First-principles data

formula; space group; case; lab value; theory; remark; highest zone-center phonon [cm-1]
tetragonal CdZn4SSe4; I-4m2; -; -; DFT (r2SCAN); without LO-TO splitting; 295
Sn2Ge3Te5; Immm; -; -; PET-OMAD-S (machine-learned potential); without LO-TO splitting; 138
tetragonal Ba4CuAgSb2O8; I4/mmm; -; -; MACE-MPA-0 (machine-learned potential); without LO-TO splitting; 611
trigonal Cu3Sc3SeS5; P31m; -; -; DFT (PBEsol); without LO-TO splitting; 404
rhombohedral BaAg2Ga; R-3m; -; -; hybrid DFT (HSE06); without LO-TO splitting; 156
rhombohedral HgZn3Te4; R3m; -; -; DFT (PBEsol); without LO-TO splitting; 191
Na2BaSi2O6; P21; -; -; DFT (r2SCAN); without LO-TO splitting; 1057
tetragonal AgHg2GaS4; I-42m; +2% biaxial strain in the (001) plane, other dimensions held; -; HISS+SOC; without LO-TO splitting; 337
monoclinic FeMoSe4; P2/c; -; -; DFT (r2SCAN); without LO-TO splitting; 290
hexagonal LaPtSb; P63mc; -; -; MACE-MPA-0 (machine-learned potential); without LO-TO splitting; 159
monoclinic Ba3Bi2Sb4; C2/c; -; -; PET-OMAD-S+D3(BJ) (machine-learned potential); without LO-TO splitting; 145
1T-TaS2; -; +3.6% uniaxial strain along [11-20]; unstrained TaS2 (2H, P63/mmc): highest zone-centre phonon = 400 cm⁻¹ (Raman spectroscopy); optB88-vdW; without LO-TO splitting; 362
trigonal Co2AlSi2; P-3m1; +3% biaxial strain in the (0001) plane, other dimensions held; -; PET-OMat-S (machine-learned potential); without LO-TO splitting; 407
SrAuBi; I41md; -; -; DFT (r2SCAN); without LO-TO splitting; 133
orthorhombic TiAgZnAl; Pmmm; -; -; PET-OMat-S (machine-learned potential); without LO-TO splitting; 302
orthorhombic W2IrCo; Pmmm; -; -; PET-OMat-S (machine-learned potential); without LO-TO splitting; 229